Simulation summary

We ran DFT (r2SCAN) on Sc3Ir7P4 in C2/m and found that its perceptual lightness L* is 75, its a* (CIELAB colour) is 1, its CIELAB yellow-blue coordinate b* is -1 and its chroma C* is 1.

We ran r²SCAN+rVV10 on ZnInGaTe2Se2 in No. 5 and found that its highest phonon frequency ω_max is 250 cm^-1, its frequency of the highest longitudinal optical (LO) mode at the Γ point is 250 cm^-1, its ⟨ω_ph⟩ is 134 cm^-1, its Debye characteristic temperature from the first moment of the phonon spectrum is 258 K, its largest gap in the vibrational density of states (VDOS) is 0 cm^-1 and its zero-point energy (ZPE) is 25.0 meV atom⁻¹.

We ran DFT (r2SCAN) on LuPdSn intermetallic in No. 189 and found that its bulk modulus K is 105 GPa.

We ran r²SCAN+rVV10 on BaLaCuSeS2 in Cmcm and found that its splitting of the top two valence bands is 0.02 eV.

We ran DFT (r2SCAN) on Na3VO4·3H2O in R3 and found that its phonon contribution to the Helmholtz free energy (T = 50 K) is 153 meV atom⁻¹, its phonon contribution to the Helmholtz free energy (T = 100 K) is 151 meV atom⁻¹, its phonon contribution to the Helmholtz free energy (T = 200 K) is 144 meV atom⁻¹, its phonon contribution to the Helmholtz free energy (T = 298 K) is 131 meV atom⁻¹, its phonon contribution to the Helmholtz free energy (T = 600 K) is 62 meV atom⁻¹ and its phonon contribution to the Helmholtz free energy (T = 1000 K) is -75 meV atom⁻¹.

When the tantalum niobium carbide TaNbC in No. 2 is calculated with DFT (PBEsol), the atomic volume is 13.7 A^3/atom.

We ran DFT (r2SCAN) on α-manganese selenide in No. 225 and found that its 1D u_rms(Mn) at 298 K is 0.115 angstrom and its 1D u_rms(Se) at 298 K is 0.093 angstrom.

When the CuBSeS(011) surface in No. 24 (terminated by Cu over Se, from the bulk band edges) is calculated with DFT (r2SCAN), the surface EA is 3.01 eV.

When the titanium palladium germanide Ti6Pd5Ge in No. 65 is calculated with DFT (r2SCAN), the ρλ product along the least favorable axis is 20.6 ×10⁻¹⁶ Ω m².

When O vacancy in Fr3Lu(PO4)2 in P-3m1 (site 2d at 1/3 2/3 0.87) is calculated with r²SCAN with HSE06 band edges (remark: further charges may be stable), the zero-phonon energy for electron capture at a centre of charge +1 is 3.22 eV, the Franck-Condon shift d_FC for capture of an electron by a center of charge +1 is 1.74 eV, the mean phonon energy ħω for electron capture at q = +1 is 68 meV, the classical barrier for nonradiative electron capture in the +1 charge state is 0.31 eV, the photoluminescence peak energy for radiative recombination of a conduction-band electron with the defect in charge state +1 is 1.48 eV and the emission bandwidth at room temperature for electron capture by a center of charge +1 is 0.87 eV.

When the calcium manganese selenide Ca5MnSe6 in No. 12 (at 300 K) is calculated with r²SCAN+rVV10, the median phonon mean free path for heat conduction is 35 nm, the median group speed of heat-conducting phonon modes is 2.4 km s⁻¹ and the median phonon scattering time for heat-carrying modes is 14 ps.

When Zr2Pd3Ag intermetallic in No. 99 is calculated with MACE-MPA-0 (machine-learned potential), the bulk modulus K is 141 GPa.

We ran r²SCAN+rVV10 on the manganese iron antimonide MnFeSb6 in No. 12 and found that its 5p orbital population per Sb atom (occupied states) is 3.3 and its mean energy of the filled antimony 5p states measured from the Fermi level is -3.10 eV.

When the platinum bismuth telluride PtBiTe in No. 31 (+1.6% uniaxial strain along [001]) is calculated with DFT (r2SCAN), the lowest zone-center optical phonon frequency (negative if imaginary) is 54.25 cm^-1.

When the titanium tin oxide Ti2Sn3O10 in No. 35 is calculated with DFT (r2SCAN) (remark: signs depend on the cell's orientation), the electronic term of the EO tensor element r42 is -0.03 pm/V, the electronic term of the EO tensor element r51 is 0.00 pm/V, the electronic term of the EO tensor element r23 is -0.03 pm/V, the electronic term of the EO tensor element r13 is 0.00 pm/V and the electronic term of the EO tensor element r33 is 0.00 pm/V.

We ran r²SCAN+rVV10 on niobium disulfide in No. 166 and found that its interband imaginary permittivity ε″ at 0.5 eV is 1.0, its interband imaginary permittivity ε″ at 0.75 eV is 4.9, its interband imaginary permittivity ε″ at 1 eV is 11, its interband imaginary permittivity ε″ at 1.25 eV is 11, its interband imaginary permittivity ε″ at 1.5 eV is 10 and its interband imaginary permittivity ε″ at 2 eV is 5.5.

We ran DFT (r2SCAN) on InGa5 intermetallic in No. 71 and found that its unscreened intraband plasma energy is 7.54 eV, its lowest of the three principal unscreened plasma energies is 6.57 eV, its first (lowest) plasmon energy is 13.10 eV, its −ε′/ε″ (633 nm) is 1.2, its solar absorptivity of the opaque material is 16 % and its visible transmittance T_vis at a film thickness of 10 nm is 9 %.

We ran DFT (r2SCAN) on TaNbSb4 in Cm and found that its small-sphere absorption in water over the 400–700 nm range is 7.3 μm²/μm³ and its small-sphere absorption in water over the 700–1350 nm range is 2.8 μm²/μm³.

When BaAsSe2 in No. 5 is calculated with r²SCAN+rVV10 shifted to the HSE06 gap, the refractive index n (λ → ∞) is 2.69, the ion-clamped dielectric constant is 7.24, the RI at 589 nm is 3.23, the Δn (long-wavelength limit) is 0.598, the birefringence Δn at 589 nm is 1.303 and the photon energy hν at the 1 per micron onset of direct absorption is 2.00 eV.

When europium(II) borohydride in No. 43 is calculated with DFT (r2SCAN), the saturation magnetic polarisation J_s is 0.71 T.

When Ni4PtAl intermetallic in No. 12 is calculated with r²SCAN with spin–orbit coupling, the magnetization due to electron spin is 0.38 T.

When the sodium thallium thulium fluoride NaTl2TmF6 in No. 12 is calculated with DFT (r2SCAN), the m_e* (DOS) is 0.55 m₀, the CB effective density of states at room temperature is 1e+19 cm^-3 and the energy difference between the first and second conduction bands is 1.21 eV.

We ran r²SCAN with spin–orbit coupling on electrons in La2Ag2O2SeS in P4mm and found that its peak relaxation-time-normalized power factor at room temperature is 2.3 ×10¹⁰ W/(m K² s), its peak relaxation-time-normalized power factor at 600 K is 5.8 ×10¹⁰ W/(m K² s) and its peak relaxation-time-normalized power factor at 900 K is 9.3 ×10¹⁰ W/(m K² s).

We ran r²SCAN+rVV10 on CsHgSbSe3 in No. 36 and found that its mass density is 6.03 g/cm^3, its energy above the convex hull of competing phases is 31 meV atom⁻¹ and its cohesive energy per atom is 2.68 eV atom⁻¹.

When molybdenum at the tungsten position in VWGeSi3 in No. 38 (1 in 6) is calculated with r²SCAN-L (remark: doubtful: it includes the strain energy of another functional's geometry), the substitution energy E_sub is -0.44 eV.

When ZrIrPdSn intermetallic in No. 216 is calculated with DFT (r2SCAN), the DOS at E_F with SOC is 0.63 per eV per atom.

We ran DFT (r2SCAN) on Sc2Pd8Au intermetallic in No. 12 and found that its Sc-3d N(E_F) per eV per Sc atom is 0.27, its Pd-4d N(E_F) per eV per Pd atom is 0.22 and its Au-5d N(E_F) per eV per Au atom is 0.12.

When Mg2Ni2Ta2O9 in P-3c1 is calculated with r²SCAN+U, the centroid of the Mg-projected phonon DOS is 331 cm^-1, the centroid of the Ni-projected phonon DOS is 215 cm^-1, the centroid of the Ta-projected phonon DOS is 181 cm^-1 and the centroid of the O-projected phonon DOS is 463 cm^-1.

When Ba3Zn6Si4TeO20 in No. 12 is calculated with DFT (r2SCAN) (remark: without LO-TO splitting), the top zone-centre optical mode is 1010 cm^-1.

We ran hybrid DFT (HSE06) on NbGeO4 in No. 65 (1 + 1 superlattice) and found that its calculated E_g is 0.00 eV.

When Mn2Co3In intermetallic in No. 164 is calculated with DFT (r2SCAN), the calculated E_g is 0.00 eV.

When alpha-strontium disilicide is calculated with DFT (r2SCAN), the K/G is 1.81, the P-wave velocity V_P is 5.68 km s⁻¹, the shear-wave speed c_s is 3.20 km s⁻¹, the mean acoustic wave velocity is 3.56 km s⁻¹, the θ_Debye is 371 K and the amorphous limit of the lattice thermal conductivity is 0.82 W/(m K). In experiments on it, the mean speed of sound is 3.62 km/s (polycrystal, average speed of the Debye model) and the Debye temperature is 380 K (polycrystal, from elastic constants, quoted from Hashimoto et al.).